Simulation summary

With r2SCAN+U, we obtain for PbNiO3 (R-3) a calculated band gap of 0.34 eV. Calculations on KCdP (P4/nmm) with hybrid DFT (HSE06) yield a calculated band gap of 1.30 eV. With hybrid DFT (HSE06), we obtain for PbMgF4 (Cmc21) a calculated band gap of 6.38 eV. Calculations on wurtzite AlN (P63mc) with hybrid DFT (HSE06) yield a calculated band gap of 5.54 eV. In experiments on it, the band gap is 6.2 eV (adamantine, 300 K). Calculations on SrAgP (P63/mmc) with hybrid DFT (HSE06) yield a calculated band gap of 0.96 eV. With r2SCAN+rVV10, we obtain for TcF4 (Cmce) a calculated band gap of 1.64 eV. Calculations on Ca2Ti3O8 (C2/m) with DD-r2SCANH yield a calculated band gap of 5.25 eV. With DFT (PBEsol), we obtain for Al2PSb (P-4m2) (at a pressure of 4 GPa) a calculated band gap of 0.39 eV. With hybrid DFT (HSE06), we obtain for zinc blende InP (uniaxial ε_[001] = +3%, ε⊥ = 0) a calculated band gap of 1.25 eV. Experimentally, unstrained InP (sphalerite, F-43m) has a band gap of 1.35 eV (at Γ). Calculations on Ba2LuSbO6 (Fm-3m) with hybrid DFT (HSE06) yield a calculated band gap of 5.50 eV. With DFT (LDA), we obtain for Tl3TaO4 (I-43m) a calculated band gap of 2.40 eV. With DFT (PBE), we obtain for ScTi3C4 (Pm-3m) a calculated band gap of 0.00 eV. Calculations on Tl2YBiSe4 (C2/c) with hybrid DFT (HSE06) yield a calculated band gap of 1.29 eV. Calculations on K2CaMgP2 (Ibam) with HSEsol yield a calculated band gap of 2.26 eV. With DFT (r2SCAN), we obtain for CuCr2TeSe2Cl (P41) a calculated band gap of 0.40 eV. Calculations on Hg3In2Se6 (C2) with hybrid DFT (HSE06) yield a calculated band gap of 0.88 eV. With r2SCAN+rVV10, we obtain for 2H epsilon-GaSe a calculated band gap of 1.40 eV. Experiment gives it a band gap of 2.0 eV (300 K). With r2SCAN+U+rVV10, we obtain for HgFeI4 (I222) a calculated band gap of 2.06 eV. With hybrid DFT (HSE06), we obtain for Rb2SF6 (C2/m) a calculated band gap of 6.30 eV. Calculations on the (010) surface of In2Ga2AlAs5 (Cm) (4.1 Å film) with HSE06@PBE yield a calculated band gap of 2.26 eV. Calculations on Zn2TeCl2 (I-4m2) with hybrid DFT (HSE06) yield a calculated band gap of 2.53 eV. With hybrid DFT (HSE06), we obtain for WS2 (P31m) a calculated band gap of 1.10 eV. Experiment gives WS2 (2H, P63/mmc) a band gap of 1.4 eV (bulk, indirect). With RPBE, we obtain for tetra-auricupride (AuCu) ((001) plane strained biaxially by +1%) a calculated band gap of 0.00 eV. With r2SCAN0, we obtain for rorisite (CaFCl) (at a pressure of 6 GPa) a calculated band gap of 8.19 eV.